Experiment gives C (Fd-3m) a band gap of 5.4 eV (diamond, 298 K). We ran HSE on cubic carbon [Fd-3m] and found that its calculated band gap is 5.32 eV. We ran HSE on orthorhombic TlHgBr3 [Pnma] and found that its calculated band gap is 2.92 eV. Experiment gives Zn2NF (phase not stated) a band gap of 2.8 eV. When Zn2NF [Pna21] is calculated with HSE, the calculated band gap is 2.42 eV. Measurements on unstrained InN (P63mc) find a band gap of 0.7 eV (300 K, direct). When wurtzite indium(III) nitride [P6_3mc] (+1.5% biaxial strain parallel to (0001)) is calculated with GGA-PBEsol (remark: doubtful: the gap is so narrow that the bands may be crossed or inverted), the calculated band gap is 0.02 eV. When tetragonal titanium(IV) oxysulfate [P4/nmm] (spin polarization neglected) is calculated with r²SCAN+U, the calculated band gap is 3.73 eV. When rhombohedral cobalt orthotellurate [R3] is calculated with HSE, the calculated band gap is 2.32 eV. Measurements on LaWN3 (R3c) find a band gap of 1.2 eV (powder). We ran HSE on orthorhombic lanthanum tungsten nitride [Pnma] and found that its calculated band gap is 0.00 eV. We ran DD-r²SCANH with spin-orbit coupling on rhombohedral potassium germanium tribromide [R3c] and found that its calculated band gap is 3.00 eV. When antifluorite diberyllium carbide (+1.6% axial strain in the [111] direction) is calculated with PBEsol+D3(BJ), the calculated band gap is 2.17 eV. When trigonal GaSbBP3 [P3m1] is calculated with GGA-PBE, the calculated band gap is 0.00 eV. Experimentally, unstrained CaS (Fm-3m) has a band gap of 4.4 eV (indirect). We ran HSE06@PBE on B1 calcium sulphide (+1.2% axial strain in the [001] direction) and found that its calculated band gap is 3.52 eV. As measured, NaCl (Fm-3m) has a band gap of 8.8 eV (single crystal, approximate, from Wannier-Mott exciton series limit). We ran HSE on NaCl [Cmcm] and found that its calculated band gap is 5.99 eV. We ran PBE0@PBE on orthorhombic GaAl2As3 [Imm2] and found that its calculated band gap is 2.68 eV. Experimentally, Mo0.5W0.5C (hexagonal, P-6m2) has a band gap of 0 eV (a metal, no gap). When orthorhombic ordered Mo0.5W0.5C [Pmc2_1] (SL with (m, n) = (2, 2)) is calculated with r²SCAN, the calculated band gap is 0.00 eV. When Cs2PbAc2S5 [R3m] is calculated with HSE, the calculated band gap is 2.18 eV. When tetragonal NbZrTi2N4 [P4/mmm] (same cell size and shape as HfZrTi2N4) is calculated with TPSS, the calculated band gap is 0.00 eV. Experiment gives unstrained Y2C (R-3m) a band gap of 0 eV (metallic, no gap). When Y2C [R-3m] (+3% uniaxial strain along [0001]) is calculated with r²SCAN, the calculated band gap is 0.00 eV. When orthorhombic dirubidium tungstate [Cmcm] is calculated with GGA-PBE, the calculated band gap is 4.44 eV. When tetragonal CuGaI4 [I-4] is calculated with an optimally tuned hybrid with spin-orbit coupling, the calculated band gap is 3.82 eV. Experimentally, BeSe (F-43m) has a band gap of 4.2 eV. When B3 beryllium selenide is calculated with GW (G0W0@PBE), the calculated band gap is 3.74 eV. In the lab, LaRh3B2 (P6/mmm) shows a band gap of 0 eV (a metal, no gap). We ran GGA-PBEsol on hexagonal LaRh3B2 [P6/mmm] and found that its calculated band gap is 0.00 eV. When hexagonal RbSr(CO3)F [P-6m2] is calculated with HSE, the calculated band gap is 5.96 eV. We ran HSE06@PBE on Cs2AgTaS4 [Fddd] and found that its calculated band gap is 3.67 eV. When monoclinic Ge2Si2N4SO [Cm] is calculated with HSE06+D3(BJ), the calculated band gap is 4.84 eV. Measurements on MoB2 (phase not stated) at ambient pressure find a band gap of 0 eV (a metal, no gap). When MoB2 [P63/mmc] (at 8 GPa) is calculated with GGA-PBE, the calculated band gap is 0.00 eV. When monoclinic ThSeBr2 [C2/m] is calculated with HSE, the calculated band gap is 2.48 eV. Measurements on unstrained GeO2 (rutile, P42/mnm) find a band gap of 4.68 eV (10 K, optical absorption). When rutile germanium oxide [P4_2/mnm] (+1.5% axial strain in the [110] direction) is calculated with HSE06+D3(BJ), the calculated band gap is 2.99 eV. We ran r²SCAN on tetragonal Mg2PtIn2 [P4/mmm] and found that its calculated band gap is 0.00 eV. We ran HSE on orthorhombic Cs2TiO2F2 [Fmm2] and found that its calculated band gap is 4.37 eV. We ran r²SCAN+U on monoclinic Li4MnFe3O8 [C2/m] and found that its calculated band gap is 1.02 eV. When tetragonal LuIn6P7S28 [I-4] is calculated with HSE, the calculated band gap is 3.11 eV. When monoclinic scandium carbodiimide [C2/m] is calculated with r²SCAN, the calculated band gap is 3.13 eV.